Computed values

## tetragonal BaO2 (space group I4/mmm), (105) surface, ending in half a plane of BaO2 over BaO2
r²SCAN results
surface formation energy: 0.60 J m-2

## Rh2Ba6PBr3 (space group C2/m, No. 12)
r2SCAN+rVV10 results
Ba 5p orbital occupancy per atom: 6.0
VBM-referenced center of mass of the occupied Ba 5p partial DOS: -13.07 eV
Rh 4d orbital occupancy per atom: 9.2
VBM-referenced center of mass of the occupied Rh 4d partial DOS: -0.71 eV
P 3p orbital occupancy per atom: 4.9
VBM-referenced center of mass of the occupied P 3p partial DOS: -0.83 eV

## Ti2Al2O7 (space group C2/m, No. 12)
GGA-PBEsol results
E_form: -2.97 eV per atom

## PdPt2Au (space group R-3m)
r²SCAN results
Pd 4d partial density of states at the Fermi level per eV per Pd atom: 1.51
Pt 5d partial density of states at the Fermi level per eV per Pt atom: 1.23
Au 5d partial density of states at the Fermi level per eV per Au atom: 0.21

## olivine FeMgSiO4, T/K = 600
r2SCAN+U results
median mean free path of heat-carrying phonons: 13 nm
median speed of heat-carrying phonons: 3.8 km s⁻¹
median τ of heat-carrying phonons: 3.0 ps

## CoFe3 (space group Cmme, No. 67)
r²SCAN results
E_form: -0.04 eV per atom

## Ba2SrY2Cu2PtO10 (space group C2/m)
r²SCAN results
compression modulus: 115 GPa

## monoclinic NbInO4
PET-MAD-S 1.6 (machine-learned potential) results
atomic volume: 12.1 Å^3/atom
observed: volume = 11.96 Å³/atom (diffraction)

## Cu2NiSc (space group I4/mmm, No. 139)
r²SCAN results
mean formation energy of a set of vacancies: 1.27 eV

## Sn4Rh3 (space group R-3m, No. 166)
r²SCAN results
average DOS within approximately ±0.2 eV of the Fermi level: 0.718 states/eV per atom

## Nb2S9 (space group P-1), at 300 K
r2SCAN+rVV10 results
median v_g of heat-carrying phonons along the κ_max direction: 2.2 km s⁻¹
τ_median of heat carriers along the axis of largest κ: 12 ps

## Sr4O4Se3 (space group Pm, No. 6)
r²SCAN results
highest polar longitudinal optical phonon frequency: 732 1/cm

## Rh4TiHf3Ge4 (space group Pm, No. 6)
PET-OMat-S (machine-learned potential) results
Voigt–Reuss–Hill shear modulus: 62.63 GPa
polycrystalline Young's modulus (Hill): 167.3 GPa
Hill-averaged Poisson ratio: 0.335
polycrystalline longitudinal elastic wave velocity v_l: 4.819 km s⁻¹
polycrystalline transverse sound velocity: 2.399 km s⁻¹
θ_D from elastic constants: 315.8 K

## cubic Xe(110)/tetragonal CdSnAs2(110) heterojunction
r2SCAN+rVV10 with HSE06 band edges results
valence band offset ΔE_v (positive if lower in the substrate): -3.29 eV
conduction band offset ΔE_c (positive if lower in the substrate): 3.49 eV

## GdSO5H (space group P21/c, No. 14), T/K = 300
r²SCAN results
3rd-order/2nd-order force ratio in percent for thermal displacements with classical statistics: 13

## Ni4Mn2Zr3 (space group P-1, No. 2), (014)-oriented surface
r²SCAN results
surface formation energy: 2.25 J m-2

## GaAu2LaGe (space group P4/nmm, No. 129)
r²SCAN results
Ga 4s orbital occupancy per atom: 1.2
gallium 4s band centre (filled states only, Fermi level at zero): -6.61 eV
Ga 4p orbital occupancy per atom: 2.3
gallium 4p band centre (filled states only, Fermi level at zero): -3.27 eV
Ge 4s orbital occupancy per atom: 1.5
germanium 4s band centre (filled states only, Fermi level at zero): -8.86 eV

## CuGeSiP3 (space group Cm, No. 8)
HSE results
calculated bandgap energy: 0.00 eV

## CuMoHf2 (space group P4/mmm, No. 123)
r²SCAN results
calculated band gap with SOC: 0.00 eV

## Ti2FeBa4O10 (space group Cmce, No. 64), T/K = 600
r2SCAN+U results
intragranular κ_lat along the a axis (grain size 100 nm): 1.3 W m-1 K-1
intragranular κ_lat along the b axis (grain size 100 nm): 0.91 W m-1 K-1
c-axis κ_ph within one 100 nm crystallite: 1.4 W m-1 K-1

## A-La2O3, interstitial hydrogen atom complexed with a germanium-for-lanthanum substitution (H_i–Ge_La)
HSE results
E_b (Fermi level at the host's own trapped hole's level, energy released on pairing): 0.70 eV
E_b (E_F at midgap, energy released on pairing): 0.70 eV

## Al4PN3 (space group Pm-3m)
HSE results
polycrystalline transverse sound velocity: 6.760 km s⁻¹
θ_D from elastic constants: 1019 K

## Ga3Co5Ge2 (space group Cmcm, No. 63)
r²SCAN results
Co 3d orbital occupancy per atom: 7.9
cobalt 3d band centre (filled states only, Fermi level at zero): -2.07 eV
Ga 4s orbital occupancy per atom: 1.1
gallium 4s band centre (filled states only, Fermi level at zero): -7.07 eV
Ga 4p orbital occupancy per atom: 2.3
gallium 4p band centre (filled states only, Fermi level at zero): -4.16 eV

## MnB3 (space group P-6m2, No. 187), double counting: fixed, bands: pbesol, kelvin: 600
PBEsol+DMFT at 600 K with a fixed double counting results
magnetic-ion character at the poorer band edge in DMFT, set to 0 if gapless or if a wide band determines the gap: 0.00 %
mean long-time local moment on manganese in dynamical mean-field theory: 0.22 Bohr magnetons

## Ca5SbP2 (space group I4/mcm, No. 140)
r2SCAN+rVV10 results
energy separation to the next valence band of the same spin: 0.00 eV

## CuAgBr2 (space group Cm, No. 8)
r2SCAN+rVV10 shifted to the HSE06 gap results
refractive index (589 nm, 20° from c): 2.11
refractive index at 589 nm for light polarized along b: 2.16
RI at 589 nm (vibration direction 12° from a): 2.18

## Sn7Mg12Sr2 (space group P-3, No. 147)
r²SCAN results
shear modulus μ: 28.9 GPa
E-modulus: 71.2 GPa
Poisson ratio: 0.23
volumetric mass density: 3.98 g/cm3
incompressibility K: 44.2 GPa
universal anisotropy index (5G_V/G_R + K_V/K_R − 6): 0.19

## Y5LaAs6 (space group C2/m, No. 12)
r2SCAN+rVV10 results
remark: metallic, and in good metals electrons carry most of the heat
K/μ: 1.48
longitudinal acoustic velocity: 5.22 km s⁻¹
transverse sound velocity: 3.12 km s⁻¹
Debye sound velocity v_D: 3.45 km s⁻¹
Debye temperature T_D: 350 K
κ_L,min: 0.74 W m-1 K-1

## Sc10RuAl3 (space group P63/mmc)
r²SCAN results
electronic DOS at the Fermi energy: 0.73 per eV per atom

## melt-quenched amorphous Zr0.77Al0.23OxNy (N/(N+O) = 0.28)
r2SCAN+rVV10 results
remark: a learned potential made the glass
⟨Z*⟩ of Al: 3.00 e
⟨Z*⟩ of N: -3.14 e
⟨Z*⟩ of O: -2.55 e
⟨Z*⟩ of Zr: 4.94 e

## AgTi2HfN (space group P4/mmm, No. 123)
r²SCAN results
real dielectric function ε_1(633 nm): 3.6
imaginary part of the dielectric constant at a wavelength of 633 nm: 20

## rhombohedral RbErO2(10-14) covered by tetragonal Mo2N(101)
r2SCAN+rVV10 results
shortest interfacial contact distance: 2.00 Å